Formula	Symmetry	System	measured	Functional	Remark	Result
hexagonal copper(II) sulfide (0001) on a tetragonal tungsten monoboride (001) substrate	-	-	-	r2SCAN+rVV10	-	shortest film–substrate distance 2.01 Å
RaFeBr4	I4122	-	-	r2SCAN+U+rVV10	-	m$_{e}$* in the ab plane 38 m_0
Mg$_{2}$V$_{3}$S$_{5}$	No. 15	double counting: following, bands: pbesol, kelvin: 600	-	PBEsol+DMFT at 600 K, paramagnetic	-	E$_{g}$ (DMFT, paramagnetic) 1.4 eV; largest long-lived local moment of the paramagnet along a single axis from dynamical mean-field theory 2.91 μB; maximum DMFT instantaneous local moment √⟨m_z²⟩ 3.05 μB
ZrGeSb	No. 129	-	-	DFT (r2SCAN)	-	ρ (I ∥ a) at room temperature 17 μΩ-cm; c-axis resistivity at room temperature 75 μΩ-cm
GaAlS$_{3}$	No. 9	ε_[001] = +0.5%, uniaxial	-	DFT (r2SCAN)	-	total energy per atom referenced to zero strain 0.141 meV per atom; tension-positive uniaxial stress 0.423 GPa
RbTiTe$_{2}$	No. 15	-	-	r2SCAN+rVV10	-	DOS effective mass m$_{d}$* of the conduction band 5.3 m_0; N$_{c}$ at room temperature 3.1e+20 cm⁻³; energy of the next same-spin conduction band above the lowest conduction band 0.19 eV; hole effective mass 6.7 m_0; density of states effective mass of holes 13 m_0; effective density of states at the valence band edge at room temperature 1.1e+21 cm⁻³
a-Al$_{0.3}$Ti$_{0.24}$Si$_{0.23}$Y$_{0.23}$O$_{1.735}$	-	-	-	r2SCAN with HSE06's shift	a learned potential made the glass	calculated optical band gap (Tauc) 4.481 eV; RI at 633 nm 1.876
NbPtGa$_{2}$	No. 123	-	-	DFT (r2SCAN)	-	optical dielectric constant (real part, 633 nm) 5.7; dielectric loss factor ε″ at 633 nm wavelength 19
V$_{2}$RuOs	No. 225	(110) surface	-	DFT (r2SCAN)	-	surface energy γ 2.75 J/m^2
BaYF$_{5}$	No. 15	Cd replacing Y, sublattice concentration 1/4	-	SevenNet-0 (machine-learned potential)	-	substitutional energy 9.62 eV
PtTe$_{2}$Br	No. 12	-	-	r2SCAN+rVV10	-	bare plasma frequency ω$_{pl}$ 4.04 eV; √⟨v_F²⟩ 6.46 ×10⁵ m/s; resistivity–mean free path product (ρλ) 20.4 ×10⁻¹⁶ Ω m²; smallest principal plasma frequency 3.50 eV; highest plasma frequency ω$_{p}$ in any direction 4.32 eV; resistivity–mean free path product along the best axis 18.1 ×10⁻¹⁶ Ω m²
KSiF5	Imm2	-	-	DFT (r2SCAN)	-	electric field gradient V$_{zz}$ at K -1.71 ×10²¹ V/m²; EFG asymmetry parameter η at the K site 0.76; K quadrupolar coupling constant C$_{Q}$ (absolute value) 2.49 MHz; highest NQR transition frequency for K 1.36 MHz; electric field gradient V$_{zz}$ at Si 2.10 ×10²¹ V/m²; EFG asymmetry parameter η at the Si site 0.05
Zn$_{3}$Sb$_{2}$	No. 12	electrons	-	HSE06 + spin-orbit coupling	-	peak thermoelectric power factor per relaxation time at 600 K for a thermopower magnitude of 100 μV/K or more 6.6 ×10¹⁰ W/(m K² s)
SrEu(OH)$_{2}$I$_{2}$	No. 8	-	-	DFT (r2SCAN)	-	minimum oxygen–hydrogen bond distance d$_{min}$ 0.97 Å; minimum europium–oxygen bond distance d$_{min}$ 2.45 Å; minimum strontium–oxygen bond distance d$_{min}$ 2.48 Å; minimum hydrogen–iodine bond distance d$_{min}$ 3.07 Å
Heusler ScCu2In	Fm-3m	-	-	DFT (r2SCAN)	-	bulk modulus 109 GPa
Y4GeSe3	I4/mmm	-	-	DFT (r2SCAN)	-	4d-projected local density of states at the Fermi level per eV per yttrium atom 0.55; 4s-projected local density of states at the Fermi level per eV per germanium atom 0.003; 4p-projected local density of states at the Fermi level per eV per germanium atom 0.13; 4p-projected local density of states at the Fermi level per eV per selenium atom 0.060
CaNi$_{2}$Al$_{8}$	No. 55	-	-	DFT (r2SCAN)	-	resistivity × MFP, worst axis 35.7 ×10⁻¹⁶ Ω m²
rhombohedral PtCoO$_{2}$ (01$\bar{1}$2) deposited on tetragonal zinc germanium phosphide (101)	-	-	-	r2SCAN+rVV10 with HSE06 band edges	this method failed a lab check: a barrier's change between two metals on one substrate	Schottky barrier height for electrons 1.30 eV; Schottky barrier height for holes 0.56 eV
ZrRh$_{2}$Au	No. 123	-	-	DFT (r2SCAN)	-	L* (CIELAB colour) 81; CIELAB a* (+ red, − green) -2; CIE 1976 b* coordinate -2; chroma in the CIE L*a*b* colour space 3
Cu5AuZn2	Pbam	-	-	DFT (r2SCAN)	-	calculated band gap with SOC 0.00 eV
GaS$_{2}$	No. 2	-	-	r2SCAN+rVV10	-	theoretical density 3.34 g/cc; formation energy ΔE$_{cp}$ relative to the most competing phases 118 meV per atom; cohesive energy 3.62 eV per atom
ErAu$_{3}$	No. 59	-	-	DFT (r2SCAN)	-	ρ (I ∥ a) at room temperature 16 μΩ-cm; b-axis resistivity at room temperature 12 μΩ-cm; c-axis resistivity at room temperature 19 μΩ-cm
TiNbN$_{2}$	No. 25	-	-	hybrid DFT (HSE06)	doubtful: it includes the strain energy of another functional's geometry	enthalpy of formation -1.34 eV per atom
Ta2CdC	P63/mmc	-	-	DFT (PBEsol)	without LO-TO splitting	highest Γ-point phonon frequency 705 cm-1
LiScO2	I41/amd	at 300 K	-	DFT (r2SCAN)	-	percentage ratio of third-order to harmonic forces under classical thermal sampling 14; percentage share of four-phonon interactions in the scattering of heat-conducting phonons 30; wave-like tunneling share of κ$_{L}$ in percent 12
Ho$_{2}$Fe$_{6}$BC$_{3}$	No. 187	-	-	hybrid DFT (HSE06)	-	calculated VBM–CBM gap 0.00 eV
Zr$_{3}$ZnAl	No. 63	-	-	DFT (r2SCAN)	-	bulk modulus 108 GPa
CaLaAgF$_{6}$	No. 143	-	-	DFT (r2SCAN)	-	4d orbital population per Ag atom (occupied states) 9.9; normalized first moment of the occupied Ag 4d projected density of states about the VBM -0.56 eV; 5d orbital population per La atom (occupied states) 0.9; normalized first moment of the occupied La 5d projected density of states about the VBM -4.05 eV; 4f orbital population per La atom (occupied states) 0.2; normalized first moment of the occupied La 4f projected density of states about the VBM -3.32 eV
α-LaS$_{2}$	No. 14	-	LaS2 (Pnma): volume = 22.93 Å³/atom (diffraction)	DFT (r2SCAN)	-	cell volume per atom 23.4 Å³/atom
IrPt$_{3}$Sn$_{4}$	No. 164	(10$\bar{1}$0) surface	-	DFT (r2SCAN)	-	electron work function 4.49 eV
ThOSe	No. 129	-	a = 4.018, c = 7.02 Å (100 K, diffraction)	DFT (LDA)	-	unit cell dimension a 3.975 Å; lattice parameter c 6.929 Å
a-Hf$_{0.6}$Al$_{0.4}$O$_{x}$N$_{y}$ (N/(N+O) = 0.41)	-	-	-	r2SCAN+rVV10	a learned potential made the glass; this method failed its lab check; its conductivities tend to be low	Allen–Feldman thermal conductivity κ$_{AF}$ at T = 600 K 0.955 W/(m·K)